DFT results

HSE06 hybrid DFT predicts that strontium zinc oxide (R-3m) (under an applied pressure of 12 GPa) (remark: without LO-TO splitting) has a highest zone-center phonon frequency of 841 cm⁻¹.
r2SCAN meta-GGA gives AlTiZr2 (Fm-3m) (remark: without LO-TO splitting) a highest zone-center phonon frequency of 276 cm⁻¹.
DFT (PBEsol) predicts that ScV2N (Cmmm) (remark: without LO-TO splitting) has a highest zone-center phonon frequency of 679 cm⁻¹.
PET-OMat-S (machine-learned potential) predicts that In2NiCu4Ag (Pm) (remark: without LO-TO splitting) has a highest zone-center phonon frequency of 205 cm⁻¹.
DFT (PBEsol) gives ZrGa2-type Al2Ti ([100], [001] shear strain component = +4.5%) (remark: without LO-TO splitting) a highest zone-center phonon frequency of 379 cm⁻¹.
DFT (PBEsol) predicts that VRuCoNi (Pmmm) (remark: without LO-TO splitting) has a highest zone-center phonon frequency of 274 cm⁻¹.
HSE06 hybrid DFT gives aluminum nitride (F-43m) ([001], [110] shear strain component = +1.2%) (remark: without LO-TO splitting) a highest zone-center phonon frequency of 669 cm⁻¹. Experiment gives AlN (F-43m) a highest zone-centre phonon of 646 cm⁻¹ (film, infrared spectroscopic ellipsometry).
PET-OMAD-S (machine-learned potential) gives 2H-silver ([11-20], [0001] shear strain component = +0.75%) (remark: without LO-TO splitting) a highest zone-center phonon frequency of 171 cm⁻¹.
r2SCAN meta-GGA gives Sr2ZrGeO6 (R-3) (remark: without LO-TO splitting) a highest zone-center phonon frequency of 826 cm⁻¹.
DFT (PBEsol) gives VInO2 (R-3m) ([0001], [1-100] shear strain component = +4.5%) (remark: without LO-TO splitting) a highest zone-center phonon frequency of 487 cm⁻¹.
r2SCAN meta-GGA predicts that copper aluminum diselenide (P4_2/m) ((001)-plane biaxial strain: +2.25%) (remark: without LO-TO splitting) has a highest zone-center phonon frequency of 435 cm⁻¹.
rVV10 predicts that C4H8N10O8 (P-1) (remark: without LO-TO splitting) has a highest zone-center phonon frequency of 3344 cm⁻¹.
SevenNet-0 (machine-learned potential) predicts that CoIr2Nb (Ama2) (remark: without LO-TO splitting) has a highest zone-center phonon frequency of 182 cm⁻¹.
DFT (PBEsol) predicts that ordered Hg0.2Zn0.8S0.2Te0.8 (R3m) (remark: without LO-TO splitting) has a highest zone-center phonon frequency of 301 cm⁻¹.
r2SCAN+U predicts that rock-salt MnO (Fm-3m) (remark: without LO-TO splitting) has a highest zone-center phonon frequency of 256 cm⁻¹. In the lab, MnO (Fm-3m) shows a highest zone-centre phonon of 292 cm⁻¹ (antiferromagnetic, rhombohedrally distorted rocksalt, single crystal, 5 K, far-infrared reflectivity).
PET-OMat-S (machine-learned potential) predicts that CoCuAl2 (Cmme) (remark: without LO-TO splitting) has a highest zone-center phonon frequency of 501 cm⁻¹.
r2SCAN+D3(BJ) gives Y4O4I3Br (Cm) (remark: without LO-TO splitting) a highest zone-center phonon frequency of 527 cm⁻¹.
r2SCAN meta-GGA gives Al2Zn3Se6 (R3) (remark: without LO-TO splitting) a highest zone-center phonon frequency of 364 cm⁻¹.
r2SCAN+rVV10 predicts that Sr3SbN (P6_3/mmc) (remark: without LO-TO splitting) has a highest zone-center phonon frequency of 541 cm⁻¹.
DFT (PBEsol) predicts that LiAgTe (Pnma) (remark: without LO-TO splitting) has a highest zone-center phonon frequency of 347 cm⁻¹.
r2SCAN meta-GGA gives Zn2BeCdS4 (P3m1) (keeping the MgBeZn2S4 lattice) (remark: without LO-TO splitting) a highest zone-center phonon frequency of 610 cm⁻¹.
r2SCAN meta-GGA predicts that Co5PbGe (P4/mmm) (remark: doubtful: the cell isn't fully relaxed; without LO-TO splitting) has a highest zone-center phonon frequency of 291 cm⁻¹.
DFT (PBEsol) predicts that SnHfMg4O8 (F-43m) (remark: without LO-TO splitting) has a highest zone-center phonon frequency of 765 cm⁻¹.
DFT (PBEsol) gives CGe2Si5 (P3m1) ([11-20], [1-100] shear strain component = +2.25%) (remark: without LO-TO splitting) a highest zone-center phonon frequency of 626 cm⁻¹.